Computed values

## Zr3Co2Rh (P4/mmm)
r2SCAN results
mean Bader basin volume (Zr): 14.2 Å³
mean Bader basin volume (Co): 18.6 Å³
mean Bader basin volume (Rh): 21.8 Å³

## In(TeO3)Cl (P21/c), calculated at 600 K
r2SCAN+rVV10 results
lattice thermal conductivity (c): 3.1 W/(m K)

## TiNb2O7 (Cm), O vacancy defect, site 2a: 0.54 0 0.55
DD-RSH-CAM results
remark: further charges may be stable; By its imaginary polar vibration the perfect crystal would distort at 0 K, and these numbers are for the undistorted form
transition level above valence band (+2/+1): 3.79 eV

## ZrVO4F (C2/m)
r2SCAN results
electron Frohlich coupling: 3.29
electron polaron binding: 253 meV
electron polaron mass: 3.7 m_e
hole Frohlich coupling: 7.03
mean longitudinal polar phonon: 74 meV

## Pd12Ga3Al (P4/mmm)
r2SCAN results
interband ε2 (3 eV): 14
interband ε2 (5 eV): 6.0

## BaNb2O6 (Pbam)
r2SCAN results
hydrostatic bulk modulus: 117 GPa

## MgPdGa2 (Cmcm)
r2SCAN results
interband ε2 (0.5 eV): 81
interband ε2 (0.75 eV): 49
interband ε2 (1 eV): 33
interband ε2 (1.25 eV): 26
interband ε2 (1.5 eV): 21
interband ε2 (2 eV): 13

## Hf2TaZrS8 (P3m1)
r2SCAN results
density of states within about 0.4 eV of the Fermi level: 0.234 states/eV per atom

## C12H14N6O (Cc)
HSE06 results
theoretical band gap: 5.73 eV

## ZrTi2O6 (Cm), calculated at 300 K
r2SCAN results
lattice thermal conductivity (a): 2.5 W/(m K)
lattice thermal conductivity (b): 2.9 W/(m K)
lattice thermal conductivity (c): 2.0 W/(m K)

## BaSrMgSi2O7 (P21), N-for-O substitution, under growth conditions most conducive to the defect, on the 2a site at (0.35, 0.33, 0.74)
r2SCAN with HSE06 band edges results
formation energy with Fermi level in mid gap: 1.72 eV

## Li2HfTiIr2GeSi (R3m), temperature: 300
derived from AMSET without the carriers' screening of phonons (r2SCAN's bands fitted to HSE06's, with spin-orbit coupling), and from the phonons' Boltzmann equation (r2SCAN) results
peak figure of merit with holes at 900 K for the lattice scaled from 300 K: 1.04

## VAu3 (P63/mmc)
PBEsol+DMFT results
remark: not the ground state
largest lasting moment of a d shell in the paramagnet: 3.128 μB
largest instantaneous moment of a d shell: 3.336 μB

## RbK2LaF6 (R3)
HSE06 results
theoretical least direct gap: 8.19 eV
theoretical band gap with spin-orbit coupling: 8.08 eV

## Cs2MgH4 (I4/mmm), +2.4% biaxial strain in the (100) plane, other dimensions held
PBEsol results
static dielectric constant: 9.4

## trigonal BaZnO2(10-10) deposited on benitoite-type BaTiSi3O9(0001)
r2SCAN+rVV10 with HSE06 band edges results
valence offset (film less substrate): 0.93 eV
conduction offset (film less substrate): -0.16 eV

## KY2NbO6 (C2/m)
r2SCAN results
volume: 13.9 Å³ per atom

## CaCu2P2 (I4/mmm)
r2SCAN results
unscreened plasma energy of free electrons: 2.90 eV
least unscreened plasma energy over polarisations: 2.85 eV
lowest plasmon: 17.05 eV
sunlight absorbed by an opaque piece: 58 %
daylight through a 10 nm film: 31 %
width of hyperbolic range: 0.06 eV

## LaCe2I6 (P-1)
r2SCAN+rVV10 results
formation energy: -1.55 eV per atom

## CaMnCuAs2 (I-4m2)
r2SCAN results
interband ε2 (0.5 eV): 17
interband ε2 (0.75 eV): 17
interband ε2 (1 eV): 14
interband ε2 (1.25 eV): 12
interband ε2 (1.5 eV): 9.6
interband ε2 (2 eV): 7.9

## Sr2PdBi2 (C2/m)
r2SCAN+rVV10 results
volume: 30.3 Å³ per atom

## Ca2AlTiSi2O9F (P1), calculated at 300 K
r2SCAN results
lattice thermal conductivity within one 100 nm grain (a): 3.5 W/(m K)
lattice thermal conductivity within one 100 nm grain (b): 3.4 W/(m K)
lattice thermal conductivity within one 100 nm grain (c): 2.4 W/(m K)

## D024 ZrPd3
r2SCAN0 results
formation energy: -1.00 eV per atom
observed: formation enthalpy = -337.6 kJ/mol (powder, direct synthesis calorimetry)

## Ir2GaAl (Fm-3m)
r2SCAN results
states at the Fermi level per eV per atom of its element (Ir 5d): 0.34
states at the Fermi level per eV per atom of its element (Ga 4s): 0.032
states at the Fermi level per eV per atom of its element (Ga 4p): 0.084
states at the Fermi level per eV per atom of its element (Al 3p): 0.072